At the r2SCAN with spin–orbit coupling level, LiSr2NH2 (Pnma, #62) (remark: The holes are so heavy that they may hop rather than move in bands, which the calculation assumes) shows a undoped conductivity over relaxation time (a, 900 K) of 0.00067 ×10¹⁸ per Ω m s and a undoped conductivity over relaxation time (b, 900 K) of 0.00035 ×10¹⁸ per Ω m s. According to DFT (r2SCAN), Zn2Sb (C2/m, #12) has a mean Bader basin volume (Zn) of 15.9 Å³ and a mean Bader basin volume (Sb) of 28.0 Å³. At the DFT (r2SCAN) level, CuInSiS4 (I-4, #82) shows an electronic permittivity of 6.22, an ionic permittivity of 2.79, a refractive index of 2.49, a birefringence of 0.027, a reflectance below the gap of 0.183 and an electronic polarisability of 23.1 Å³ per formula unit. According to DFT (r2SCAN), Ir5PtAl6 (Cmmm, #65) has a mean Bader basin volume (Ir) of 23.0 Å³, a mean Bader basin volume (Pt) of 22.3 Å³ and a mean Bader basin volume (Al) of 4.3 Å³. At the r2SCAN+rVV10 with HSE06 band edges level, P-4m2 InGaP2(100) [zincblende (110)] on a C2/m Ga2O3(100) substrate shows a valence offset (film less substrate) of 2.57 eV and a conduction offset (film less substrate) of 0.18 eV. According to r2SCAN+D3(BJ), Sb2SO6 (C2/c) has a formation energy of -1.42 eV per atom. According to DFT (r2SCAN), Ra2CaOsO6 (Fm-3m, #225) has a nearest neighbours (Os–O) of 1.93 Å, a nearest neighbours (Ca–O) of 2.30 Å and a nearest neighbours (Ra–O) of 3.00 Å. According to DFT (r2SCAN), Y2Ni2Au (P4/mbm, #127) has a width of hyperbolic range of 0.00 eV and a mean interband ε2 from 800 to 2500 nm of 36. According to r2SCAN+U+rVV10, Fe(CO3)(SO4) (P-1, #2) has a magnetic moment of 0.00 μB per atom. According to DFT (r2SCAN), MgAl2O4 (P3m1, #156) has a mean Bader charge (Mg) of 1.74 e, a mean Bader charge (Al) of 2.58 e and a mean Bader charge (O) of -1.73 e. According to r2SCAN+rVV10, NbCu3Po4 (P-43m, #215) has a formation energy of -0.08 eV per atom. At the hybrid DFT (HSE06) level, Li2HgSiSe4 (I-42m, #121) shows a formation energy of -0.84 eV per atom. At the DFT (LDA) level, AsI3 (R-3, #148) (remark: it relaxed far from the starting structure) shows a lattice constant a of 6.971 Å and a lattice constant c of 19.449 Å. In the lab, it shows a = 7.208 Å (BiI3 type). At the r2SCAN+U level, a substitutionally disordered alloy of V0.5Ti0.5O2 (C2/m, #12) shows a volume of 11.7 Å³ per atom. At the DFT (r2SCAN) level, GaP shows a band gap's slope at 300 K of -0.31 meV/K, a band gap's zero point shift of -60 meV, a band gap's shift at 300 K of -123 meV, a band gap's change from 0 to 300 K of -63 meV and a mean electronic permittivity of 9.40. Experiment gives GaP (F-43m) an electronic permittivity of 9.036 (zincblende). At the r2SCAN with the coupling to phonons level, CaRuGe (P4/nmm, #129) shows a Sommerfeld coefficient γ in r2SCAN, with any correction for spin-orbit coupling of 2.91 mJ/(mol K²). At the hybrid DFT (HSE06) level, C 1s in MgB2C2 (Cmce, #64) shows a binding energy from the valence band top of 280.90 eV. According to DFT (r2SCAN), Y3SiN (Cmcm, #63) has a density of 4.91 g/cm³, an energy above competing phases of 81 meV/atom, a cohesive energy of 5.48 eV/atom and a states at Fermi level of 0.52 per eV per atom. According to DFT (r2SCAN), HfCuIn2 (P4/mmm) has a mean Bader charge (Hf) of 1.27 e, a mean Bader charge (Cu) of -0.50 e and a mean Bader charge (In) of -0.39 e. According to DFT (r2SCAN), K2RbBiF6 (R3, #146) has a lowest optical phonon at the zone centre (negative if imaginary) of 79.86 cm⁻¹, a mean electronic relative permittivity of 2.111, a long-wavelength refractive index (mean over directions) of 1.453 and a birefringence (extraordinary less ordinary index) of -0.018. According to r2SCAN+rVV10, C12H2AgCl2N4 (P2/c) (remark: metallic, and in good metals electrons carry most of the heat) has a bulk over shear modulus of 2.49, a longitudinal sound speed of 4.14 km/s, a transverse sound speed of 2.11 km/s, a mean sound speed of 2.37 km/s, a Debye temperature of 304 K and a minimum lattice thermal conductivity of 0.86 W/(m K). At the r2SCAN+rVV10 level, Sm8CrTe13Cl (Cmc21, #36) shows a field gradient Vzz (Cr) of -2.09 ×10²¹ V/m², a field gradient's asymmetry (Cr) of 0.20, a quadrupole coupling size (Cr) of 7.56 MHz, a highest NQR line (Cr) of 3.81 MHz, a field gradient Vzz (Cl) of 3.24 ×10²¹ V/m² and a field gradient's asymmetry (Cl) of 0.78. At the hybrid DFT (HSE06) level, TiRh2Sn(100) surface (I4/mmm, #139) (8.2 Å film) (remark: doubtful: it includes the strain energy of another functional's geometry) shows a surface energy of 2.13 J/m². According to DFT (PBEsol), Sc2ZrIn (P4/mmm, #123) has a volume of 22.3 Å³ per atom. At the r2SCAN+U level, a substitutionally disordered alloy of (Fe0.75Ti0.25)2O3 (R-3c, #167) shows a formation energy of -2.12 eV per atom. At the r2SCAN+D3(BJ) level, GeO2 (P-3m1, #164) shows a lowest optical phonon at the zone centre (negative if imaginary) of 431.1 cm⁻¹. According to rVV10, a two-dimensional crystal of Hf3S4SeTe (Cm, #8) (1 layer) has a formation energy of -1.37 eV per atom. According to r2SCAN+D3(BJ)-ATM, CsRbLi2Zn2O4 (C222, #21) (remark: doubtful) has a hole mass (harmonic mean over directions) of 2.407 m_e. At the DFT (r2SCAN) level, rhombohedral perovskite LaAlO3 (+0.8% biaxial strain in the (10-10) plane) shows a lowest optical phonon at the zone centre (negative if imaginary) of 50.10 cm⁻¹, a mean lattice thermal conductivity at 300 K of 9.905 W/(m K) and a mean lattice thermal conductivity at 300 K with a single isotope of each element of 9.914 W/(m K). As measured, unstrained LaAlO3 (R-3c) has a thermal conductivity of 11.5 W/(m K) (295 K, dc heated bar). At the DFT (LDA) level, CuZn2Ge (P63/mmc, #194) (on the lattice of IrZn2Ge) shows a computed band gap of 0.00 eV. At the hybrid DFT (HSE06) level, Ba2CuPd3Zn4 (C222, #21) (+1% uniaxial strain along [100]) shows a volume of 21.7 Å³ per atom. According to DFT (r2SCAN), Ag8InGa2 (C2/m) has a field gradient Vzz (In) of -1.47 ×10²¹ V/m², a field gradient's asymmetry (In) of 0.41, a quadrupole coupling size (In) of 27.4 MHz, a highest NQR line (In) of 4.50 MHz, a field gradient Vzz (Ga) of -2.26 ×10²¹ V/m² and a field gradient's asymmetry (Ga) of 0.29.